According to DFT-r2SCAN, ErPdAs [F-43m] has a heat of formation of -1.3 eV atom⁻¹.

According to DFT-r2SCAN, YbAl3AmO7 [Cmm2] has a mean atomic volume of 13 Å³/atom.

According to DFT-r2SCAN, Ca2HfPt4Ge3 [P-4m2] has a free-carrier plasma energy without interband screening of 3.20 eV, a minimum principal-axis bare plasma energy ħω_p,min of 3.03 eV, a lowest plasmon frequency of 15.22 eV, a solar absorptance of an opaque sample of 49 %, a visible light transmittance of a 10 nm film of 31 % and a bandwidth of hyperbolic dispersion of 0.00 eV.

According to r2SCAN+rVV10, F-43m CdTe(110) on P2/c MgWO4(010) has a work of separation of 0.226 J/m2, a shortest nearest-neighbor distance across the interface of 2.65 Å and an interfacial dipole shift of 0.0369 eV.

At the DFT-r2SCAN level, As in place of Ge or Si at the interface of CoSi2(001) on Si0.5Ge0.5(001) (1.62×10¹⁴ per cm²) (remark: a nearly equal site gives another shift; an idealized interface; this method failed its lab check) shows an electron Schottky barrier height of 0.18 eV and a valence-band Schottky barrier of 0.42 eV.

At the r2SCAN+rVV10 level, CsTl2In3Br6 [C2/m] shows an electron DOS effective mass of 0.64 m_e, an effective conduction band density of states (300 K) of 1.3e+19 per cm³, an energy separation to the next conduction band of 0.32 eV, a mh of 0.81 m_e, a hole DOS effective mass of 0.89 m_e and a valence-band effective DOS at 300 K of 2.1e+19 per cm³.

At the DFT-HSE06 level, Ba2CuBr6 [P2_1/c] shows a highest Cu on-site moment magnitude within atom-centered spheres of 0.58 μ_B.

According to GW (G0W0 from HSE06), orthorhombic PdS2 [Pbca] has a calculated Eg of 1.1 eV. When it is measured, the band gap is 0.7 eV.

At the r2SCAN+rVV10 level, ordered GaSb0.5P0.5 [P-4m2] shows a heat of formation of -0.3 eV atom⁻¹.

At the DFT-r2SCAN level, face-centered cubic Ag shows a 11 component of the elastic stiffness tensor in Voigt notation of 125 GPa, a 12 component of the elastic stiffness tensor in Voigt notation of 92.9 GPa and a 44 component of the elastic stiffness tensor in Voigt notation of 44.9 GPa. Measurements on it find a C11 of 124 GPa (fcc, 298 K), a C12 of 93.4 GPa (A1, single crystal, 298 K, adiabatic) and a C44 of 46 GPa (cubic, single crystal, 298 K).

At the PET-OMAD-S (machine-learned potential) level, ordered Mg0.5Cd0.5Te [Amm2] (+3% [010] uniaxial strain, lateral dimensions fixed) shows an elastic strain energy of 2.862 meV/atom and an axial stress under uniaxial loading (tensile positive) of 0.870 GPa.

At the DFT-r2SCAN level, BaPtCu [P-6m2] shows a DOS at EF of 0.35 per eV per atom.

At the DFT-r2SCAN level, Zr4RhPt [I422] shows a free-carrier plasma energy without interband screening of 2.99 eV, a lowest plasmon frequency of 15.48 eV, a plasmonic quality factor −ε1/ε2 at 633 nm of 0.14, a solar absorptance of an opaque sample of 38 %, a visible light transmittance of a 10 nm film of 21 % and a bandwidth of hyperbolic dispersion of 0.00 eV.

At the r2SCAN+U level, LiGe2VO6 [P2_1/c] shows an electron DOS effective mass of 12 m_e, an effective conduction band density of states (300 K) of 1.1e+21 per cm³, an energy difference from the first conduction band to the next with the same spin of 0.00 eV, a mh of 29 m_e, a hole DOS effective mass of 18 m_e and a valence-band effective DOS at 300 K of 1.9e+21 per cm³.

According to r2SCAN with HSE06 band edges, interstitial Cu in moganite (SiO2) [C2/c] has a zero-phonon transition energy for hole capture by the q = -1 defect of 6.16 eV and a PL band maximum ħω_max for radiative capture of a VBM hole in charge state -1 of 4.42 eV.

At the DFT-r2SCAN level, fergusonite LuNbO4 shows a heat of formation of -3.4 eV atom⁻¹.

At the DFT-r2SCAN level, SmFe4Al8 [I4/mmm] shows a bulk elastic modulus of 114 GPa.

At the DFT-r2SCAN level, Ca2CoTaO6 [P2_1/m] shows a heat of formation of -2.8 eV atom⁻¹.

According to DFT-r2SCAN, Y2Si4CN6 [P2_1/c] has a n(N 2p) per atom summed over filled states of 4.4 and a N 2p-band center vs. VBM (occupied states) of -2.69 eV.

At the DFT-r2SCAN level, BaAu4Sn6 [P-6m2] shows a Fermi-level DOS including spin-orbit effects of 0.37 per eV per atom.

According to DFT-r2SCAN, CaIrPdGe2 [I-4m2] has a plasma frequency ωp of 4.23 eV, a Fermi-surface rms average of vF of 4.76 ×10⁵ m/s, a resistivity–mean free path product (ρλ) of 14.1 ×10⁻¹⁶ Ω m², a ħω_p,min of 4.00 eV, a max. plasma freq. of 4.34 eV and an electrical resistivity times electron mean free path (ρ·λ) for transport along the best axis of 12.6 ×10⁻¹⁶ Ω m².

According to DFT-HSE06, C14H18I2N2P2 [P2_1] has a calculated Eg of 2.8 eV.

According to r2SCAN+U, MgFeIrO6 [P-31c] (at 300 K) has a 50% quantile of the κL-weighted phonon frequency distribution for a 100 nm grain size of 82 cm-1 and a 90% quantile of the κL-weighted phonon frequency distribution for a 100 nm grain size of 255 cm-1.

At the r2SCAN with HSE06 band edges level, Sr vacancy in SrCa5S6 [C2/m] shows a FWHM at 300 K of the luminescence from electron capture by a centre of charge +2 of 0.68 eV.